DFT results

| compound | symmetry | method | spin moment of Cr [μB] | measured |
|---|---|---|---|---|
| marcasite CrSb2 | - | GGA-PBE | 2.59 | ordered moment 1.94 μB (marcasite, for Cr, neutron diffraction) |
| CrB | Cmcm | revPBE+D3 | 0.00 | - |